DFT results

| Compound | Space group | System | Theory | Volume [Å³ per atom] | experimental value |
|---|---|---|---|---|---|
| SnInAg | C2/m | uniaxially strained by -2% along [001] | PBEsol | 24.0 | - |
| ZrY₂O₅ | C2/m | - | r2SCAN | 13.7 | - |
| Cu₃Au₂ | I4/mmm | - | SevenNet-0 (machine-learned potential) | 14.4 | - |
| MoFr₃S₄ | Pmmn | - | r2SCAN+rVV10 | 35.9 | - |
| Zr₄YO₉ | P1 | external pressure of 10 GPa | PET-OMat-S (machine-learned potential) | 11.8 | - |
| BiBa₂KO₅ | Immm | -3% isotropic strain within the (010) plane | r2SCAN | 18.2 | - |
| mohite (SnCu₂S₃) | - | uniaxially strained by +0.5% along [001] | PBEsol | 19.6 | unstrained SnCu2S3 (Cc): volume 20.06 Å³/atom (293 K, diffraction) |
| AuTlBr₃ | Cmc2₁ | - | r2SCAN+rVV10 | 31.5 | - |
| Ni₂Pt₃Mo₅ | Cm | external pressure of 10 GPa | HSE06 | 13.8 | - |
| 2H-CuYO₂ | - | -3% isotropic strain within the (0001) plane | HSE06 | 14.7 | - |
| Nb₂TaB₃O₁₂ | I4₁/amd | - | r2SCAN | 8.9 | - |
| Cu2Ga4S6IBr | P1 | - | PBEsol | 21.8 | - |